Computed values

* Cu2CdGeTe1.5Se2.5 in I-42m, statistically disordered mixed crystal: HSE06 hybrid DFT bandgap calculated with spin–orbit coupling (SOC) 0.67 eV, calculated band-gap bowing 0.30 eV
* Ti2ReOs in Fm-3m: r2SCAN meta-GGA bandgap calculated with spin–orbit coupling (SOC) 0.00 eV
* ZrNiSb in P-6m2: r2SCAN meta-GGA bandgap calculated with spin–orbit coupling (SOC) 0.00 eV
* ordered Ba1.5Ca0.5SbO3 in P-3m1: HSE06 hybrid DFT bandgap calculated with spin–orbit coupling (SOC) 0.00 eV
* LaIrGe3 in I4mm: r2SCAN meta-GGA bandgap calculated with spin–orbit coupling (SOC) 0.00 eV [experiment: band gap = 0 eV (a metal, no gap)]
* ScAgSn in F-43m: r2SCAN meta-GGA bandgap calculated with spin–orbit coupling (SOC) 0.00 eV
* YSnS in P4/nmm: r2SCAN meta-GGA bandgap calculated with spin–orbit coupling (SOC) 0.00 eV
* (Ga0.75Al0.25)2O3 in R-3c, statistically disordered mixed crystal: HSE06 hybrid DFT bandgap calculated with spin–orbit coupling (SOC) 5.23 eV, calculated minimum vertical gap between the valence and conduction bands 5.47 eV, calculated band-gap bowing 1.55 eV [experiment: Ga1.5Al0.5O3 (alloy, monoclinic beta, C2/m): band gap = 5.15 eV (film, XPS energy loss onset)]
* Lu0.125Bi0.875VO4 in I41/amd, random alloy: HSE06 hybrid DFT bandgap calculated with spin–orbit coupling (SOC) 3.68 eV, calculated band-gap bowing 0.93 eV
* Hf2OsH2 in I4/mmm: r2SCAN meta-GGA bandgap calculated with spin–orbit coupling (SOC) 0.00 eV
* CaSn2P2 in R-3m: HSE06 hybrid DFT bandgap calculated with spin–orbit coupling (SOC) 0.00 eV
* YMg5Au6 in P2/m: r2SCAN meta-GGA bandgap calculated with spin–orbit coupling (SOC) 0.00 eV
* ordered Hf0.5Ti0.5AsTe in Imm2: HSE06 hybrid DFT bandgap calculated with spin–orbit coupling (SOC) 0.00 eV